Calculated properties

Ti3Cr7La7Ba3O30 (#1) by r²SCAN+U => shear modulus of elasticity 99.7 GPa, Young's modulus E 254 GPa, Poisson ratio 0.27, density ρ 6.53 g/cm3, bulk modulus B 186 GPa, universal anisotropy 0.09
Bi2Y4AsS (#10) by r²SCAN+rVV10 => shear modulus of elasticity 46.6 GPa, Young's modulus E 115 GPa, Poisson ratio 0.24, density ρ 6.84 g/cm3, bulk modulus B 73.1 GPa, universal anisotropy 0.81
HfZr6In5 (P2/m) by DFT (r2SCAN) => shear modulus of elasticity 40.6 GPa, Young's modulus E 107 GPa, Poisson ratio 0.32, density ρ 8.13 g/cm3, bulk modulus B 99.9 GPa, universal anisotropy 2.6
Au3PtBa8 (#21) by DFT (r2SCAN) => shear modulus of elasticity 7.6 GPa, Young's modulus E 19.5 GPa, Poisson ratio 0.28, density ρ 5.33 g/cm3, bulk modulus B 14.3 GPa, universal anisotropy 0.15
C6H5N5 (#9) by r²SCAN+rVV10 => shear modulus of elasticity 9.3 GPa, Young's modulus E 24.4 GPa, Poisson ratio 0.31, density ρ 1.63 g/cm3, bulk modulus B 16.6 GPa, universal anisotropy 13
IrNiSr2O6 (#14) by r²SCAN+U => shear modulus of elasticity 62.0 GPa, Young's modulus E 164 GPa, Poisson ratio 0.32, density ρ 7.12 g/cm3, bulk modulus B 150 GPa, universal anisotropy 0.15
La2Ca2N3 (#12) by DFT (r2SCAN) => shear modulus of elasticity 45.1 GPa, Young's modulus E 113 GPa, Poisson ratio 0.25, density ρ 4.71 g/cm3, bulk modulus B 73.7 GPa, universal anisotropy 0.23
SnIn5Sb3Te (#1) by r²SCAN+rVV10 => shear modulus of elasticity 19.9 GPa, Young's modulus E 51.7 GPa, Poisson ratio 0.30, density ρ 5.60 g/cm3, bulk modulus B 42.6 GPa, universal anisotropy 0.64
Sn2Ga4Sr3 (#12) by DFT (r2SCAN) => shear modulus of elasticity 35.0 GPa, Young's modulus E 83.4 GPa, Poisson ratio 0.19, density ρ 5.19 g/cm3, bulk modulus B 43.1 GPa, universal anisotropy 0.42
Bi2Zr10Ca2N5 (#119) by DFT (r2SCAN) => shear modulus of elasticity 53 GPa, Young's modulus E 137 GPa
Y4AsSe3 (I4/mmm) by DFT (r2SCAN) => shear modulus of elasticity 45 GPa, Young's modulus E 115 GPa
LuGe2 (#63) by DFT (r2SCAN) => shear modulus of elasticity 52 GPa, Young's modulus E 129 GPa
RhNiSr2 (#38) by DFT (r2SCAN) => shear modulus of elasticity 20 GPa, Young's modulus E 52 GPa
GaIn2Mg (#123) by DFT (r2SCAN) => shear modulus of elasticity 12.5 GPa, Young's modulus E 34.6 GPa, Poisson ratio 0.38, density ρ 6.04 g/cm3, bulk modulus B 48.7 GPa, universal anisotropy 0.11
Fe3NiSr4O12 (#229) by r²SCAN+U => shear modulus of elasticity 96.1 GPa, Young's modulus E 237 GPa, Poisson ratio 0.23, density ρ 5.66 g/cm3, bulk modulus B 147 GPa, universal anisotropy 0.04
cubic TiS2 (Fd-3m) by DFT (r2SCAN) => shear modulus of elasticity 34.3 GPa, Young's modulus E 84.8 GPa, Poisson ratio 0.24, density ρ 3.15 g/cm3, bulk modulus B 53.9 GPa, universal anisotropy 0.38; vs measured: TiS2 (P-3m1): bulk modulus 45.9 GPa (by x-ray diffraction under pressure); TiS2 (hexagonal, P-3m1): density 3.22 g/cm³
Ru2MnV (#123) by DFT (r2SCAN) => shear modulus of elasticity 123 GPa, Young's modulus E 314 GPa, Poisson ratio 0.28, density ρ 9.56 g/cm3, bulk modulus B 240 GPa, universal anisotropy 0.27
Al2InAg3Se6 (#82) by r²SCAN+rVV10 => shear modulus of elasticity 14.2 GPa, Young's modulus E 39.3 GPa, Poisson ratio 0.39, density ρ 5.28 g/cm3, bulk modulus B 57.8 GPa, universal anisotropy 0.64
Zn4Au8Sr (#139) by DFT (r2SCAN) => shear modulus of elasticity 17.0 GPa, Young's modulus E 48.6 GPa, Poisson ratio 0.43, density ρ 13.8 g/cm3, bulk modulus B 111 GPa, universal anisotropy 4.9
CdSbS2Br (#12) by DFT (r2SCAN) => shear modulus of elasticity 19.1 GPa, Young's modulus E 48.0 GPa, Poisson ratio 0.26, density ρ 4.97 g/cm3, bulk modulus B 30.4 GPa, universal anisotropy 0.57
Nb5Si3 (#140) by DFT (r2SCAN) => shear modulus of elasticity 113 GPa, Young's modulus E 285 GPa, Poisson ratio 0.26, density ρ 7.13 g/cm3, bulk modulus B 200 GPa, universal anisotropy 0.17; vs measured: Young's modulus 330 GPa, density 7.13 g/cm³ (α, X-ray)
CaAu3Ge (P4/nmm) by r²SCAN+rVV10 => shear modulus of elasticity 24 GPa, Young's modulus E 67 GPa
PbNaB5O9 (#14) by DFT (r2SCAN) => shear modulus of elasticity 26.5 GPa, Young's modulus E 63.9 GPa, Poisson ratio 0.20, density ρ 4.01 g/cm3, bulk modulus B 30.0 GPa, universal anisotropy 2.6
FeGeB2O6 (#2) by r²SCAN+U => shear modulus of elasticity 78.7 GPa, Young's modulus E 206 GPa, Poisson ratio 0.31, density ρ 4.56 g/cm3, bulk modulus B 170 GPa, universal anisotropy 2.1